First-principles data

At the r2SCAN level, orthorhombic magnesium aluminum chromium sulfide (MgAlCrS4) [Imma, No. 74] shows a log moment slope with log volume of 0.36 and a hydrostatic bulk modulus of 90.9 GPa. According to r2SCAN+rVV10, monoclinic thallium lead yttrium bromide (TlPb2YBr8) [P2/m, No. 10] has a formation energy of -1.35 eV per atom. At the r2SCAN level, monoclinic Sn8O13P2 [C2/m, No. 12] shows an elastic constant (C46) of 3.4 GPa. According to r2SCAN+U, monoclinic lithium iron molybdenum oxide (LiFe3Mo2O8) [C2/m, No. 12] has a computed least direct gap of 1.53 eV. At the r2SCAN level, tetragonal intermetallic ScTi2Co3 [P4/mmm, No. 123] shows a formation energy of -0.39 eV per atom. According to r2SCAN, tetragonal lanthanum yttrium aluminum carbide (LaY2AlC) [P4/mmm, No. 123] has a formation energy of -0.41 eV per atom. At the PBEsol level, orthorhombic titanium aluminum niobium oxide (TiAlNb2O8) [C222, No. 21] (remark: doubtful: it relaxed to a cell whose proportions differ from the given one's by over 8%) shows a longitudinal speed of sound in a polycrystal of 7.398 km/s, a transverse speed of sound in a polycrystal of 3.317 km/s and an elastic Debye temperature of 489.6 K. According to LC-ωPBE, antifluorite lithium telluride [Fm-3m, No. 225] (-1% (001) biaxial strain) has a volume of 21.9 Å³ per atom. In experiments on unstrained Li2Te (Fm-3m), the volume is 22.93 Å³/atom (diffraction). According to r2SCAN+rVV10, orthorhombic lithium thallium thorium sulfide (LiTlThS3) [Cmcm, No. 63] has a field gradient Vzz (Th) of -19.7 ×10²¹ V/m², a field gradient's asymmetry (Th) of 0.90, a quadrupole coupling size (Th) of 1478 MHz and a highest NQR line (Th) of 397 MHz. At the HSE06 level, tetragonal strontium manganese fluoride (SrMnF4) [I41/a, No. 88] shows a computed least direct gap of 5.85 eV. According to r2SCAN+U, Sr3Mn2RuO9 [P-3m1] has a mean Bader charge (Sr) of 1.63 e, a mean Bader charge (Mn) of 1.94 e, a mean Bader charge (Ru) of 2.09 e and a mean Bader charge (O) of -1.21 e. At the r2SCAN level, tetragonal intermetallic TiRhZn [P4mm, No. 99] shows a Neel temperature of 124 K, a mean field temperature of 287 K, a Curie Weiss temperature of 283 K and a magnon bandwidth of 453 meV.